Simulation summary

compound & space group & system & method & remark & result & measured \\
\hline
sodium chromium oxide (Na$_2$Cr$_2$O$_7$) & C2/m, no. 12 & - & HSE & - & calculated lowest direct bandgap 3.835 eV & - \\
PbSnO3 & C2/m & - & rev-vdW-DF2 & - & calculated lowest direct bandgap 2.098 eV & PbSnO3 (Fd-3m): band gap = 2.8 eV (powder, UV-vis diffuse reflectance) \\
La$_2$S$_2$Te & P$\bar{3}$m1, no. 164 & - & HSE & - & calculated lowest direct bandgap 3.071 eV & - \\
α-SnSe & - & [100], [001] shear strain component = +6.75% & MS2 & - & calculated lowest direct bandgap 0.876 eV & unstrained SnSe (Pnma): smallest direct gap = 1.3 eV \\
indium gallium aluminum phosphide (In$_2$GaAlP$_4$) & Pmm2, no. 25 & - & GW (G₀W₀@HSE06) & - & calculated lowest direct bandgap 2.252 eV & - \\
In$_2$AsSb & I$\bar{4}$2d, no. 122 & (110) face, d$_{slab}$ = 13.4 Å & HSE & - & calculated lowest direct bandgap 1.088 eV & InAs0.50Sb0.50 (alloy, zinc blende, F-43m): band gap = 0.11 eV (film, 5 K, magneto-infrared transmission) \\
Pb5SSe4 & R3m & - & r²SCAN & - & calculated lowest direct bandgap 1.608 eV & - \\
magnesium cadmium mercury selenide (MgCdHg$_2$Se$_4$) & I$\bar{4}$2m, no. 121 & under uniaxial strain of +1.6% in the [100] direction, other dimensions fixed & PBE0 & - & calculated lowest direct bandgap 1.641 eV; strain energy 1.429 meV per atom; uniaxial stress σ (positive in tension) 1.001 GPa & - \\
Ba$_2$HfOS$_3$ & Immm, no. 71 & - & GW (G₀W₀@r2SCAN) & - & calculated lowest direct bandgap 3.082 eV & - \\
C$_6$H$_3$Cl$_3$ & C2/c, no. 15 & (001) biaxial strain, ε = -2.4% & DSH & - & calculated lowest direct bandgap 6.668 eV & - \\
C$_6$H$_6$BFO$_2$ & P2$_1$/c, no. 14 & - & rVV10 & - & calculated lowest direct bandgap 3.758 eV & - \\
Se2I & C2/m & - & PBEsol+D3(BJ) & doubtful: the gap is so narrow that the bands may be crossed or inverted & calculated lowest direct bandgap 0.633 eV & - \\
Sn$_3$Br$_4$I$_2$ & P$\bar{3}$m1, no. 164 & under biaxial strain of +2% in the (0001) plane, other dimensions fixed & r²SCAN & - & calculated lowest direct bandgap 2.200 eV & - \\
ZrGeO$_4$ & Cmmm, no. 65 & under 2 GPa & DFT-LDA & - & calculated lowest direct bandgap 1.457 eV & - \\
wurtzite InAs & P6$_3$mc, no. 186 & (0001) biaxial strain, ε = -4.5% & sX-LDA & doubtful: the gap is so narrow that the bands may be crossed or inverted & calculated lowest direct bandgap 0.087 eV & InAs (wurtzite, P63mc): band gap = 0.44 eV (nanostructure, 300 K, polarized photocurrent spectroscopy) \\
Hf$_2$ZrS$_4$Se$_2$ & Cm, no. 8 & atomically thin sheet, 1-layer slab & rVV10 & - & calculated lowest direct bandgap 0.948 eV & - \\
magnesium mercury selenide (MgHgSe$_2$) & P$\bar{4}$m2, no. 115 & (001) biaxial strain, ε = +1.2% & r²SCAN & - & calculated lowest direct bandgap 1.018 eV & - \\
tetragonal SrC$_2$ & I4/mmm, no. 139 & (100) biaxial strain, ε = +1% & PBE0 & - & calculated lowest direct bandgap 4.512 eV & - \\
barium lead zirconium oxide (Ba$_2$PbZr$_3$O$_9$) & C2, no. 5 & (100) biaxial strain, ε = +2.4% & HSE & - & calculated lowest direct bandgap 5.060 eV & - \\
C$_2$H$_2$N$_2$S$_2$ & Pbca, no. 61 & under 3 GPa & HSE06+D3(BJ) & doubtful: the cells may differ in a second way, such as a distortion that only some of them made, so their differences needn't come from the stated change & calculated lowest direct bandgap 3.735 eV & - \\
β-MnO$_2$ & - & (001) biaxial strain, ε = +1.5% & HISS & - & calculated lowest direct bandgap 2.358 eV; largest local spin magnetic moment μ$_{spin}$ 2.581 μ_B & unstrained MnO2 (rutile, P42/mnm): ordered moment = 2.34 μB (for Mn, neutron scattering); unstrained MnO2 (β, P42/mnm): band gap = 0.26 eV \\
BaSF$_6$ & C2, no. 5 & - & WC & - & calculated lowest direct bandgap 4.394 eV & - \\
calcium magnesium arsenide (CaMg$_2$As$_2$) & P$\bar{3}$m1, no. 164 & same cell size and shape as CaMg$_2$P$_2$ & MVS & - & calculated lowest direct bandgap 3.084 eV & - \\
magnesium beryllium selenide (MgBe$_3$Se$_4$) & P$\bar{4}$3m, no. 215 & under biaxial strain of +3% in the (001) plane, other dimensions fixed & B1WC & - & calculated lowest direct bandgap 3.511 eV; strain energy 15.90 meV per atom; average of the two in-plane principal stresses (tension taken as positive) 4.340 GPa & - \\
Ca$_4$Au$_2$AsP & P2/m, no. 10 & - & HSE & - & calculated lowest direct bandgap 0.626 eV & - \\
Cd$_2$SSe & P3m1, no. 156 & [11$\bar{2}$0], [1$\bar{1}$00] shear strain component = +2.25% & HSE06@PBE & - & calculated lowest direct bandgap 1.459 eV & - \\
Ge6 S1 Se1 Te4 & P3m1, No. 156 & biaxially strained by -1% in the (0001) plane & rMS-RPBEl & - & calculated lowest direct bandgap 0.668 eV & - \\
zinc-blende SiGe & F$\bar{4}$3m, no. 216 & under 3 GPa & AK13 & - & calculated lowest direct bandgap 2.714 eV & - \\
BaZrAsPO$_8$ & Cm, no. 8 & (001) biaxial strain, ε = -2.4% & HSE & - & calculated lowest direct bandgap 6.074 eV & - \\
potassium barium antimonide (KBaSb) & P6$_3$/mmc, no. 194 & (11$\bar{2}$0) face, d$_{slab}$ = 8.9 Å & HSE & - & calculated lowest direct bandgap 0.602 eV & - \\
Sn$_3$S$_4$Se$_2$ & C2/m, no. 12 & uniaxial strain ε = -4.5% along [010] & HSE06+D3(BJ) & - & calculated lowest direct bandgap 1.818 eV; strain energy 20.07 meV per atom; uniaxial stress σ (positive in tension) -6.499 GPa & - \\
BiSI & P3m1, no. 156 & - & HSE06+D3 & - & calculated lowest direct bandgap 2.710 eV & BiSI (Pnma): smallest direct gap = 1.63 eV (room-temperature photoluminescence peak) \\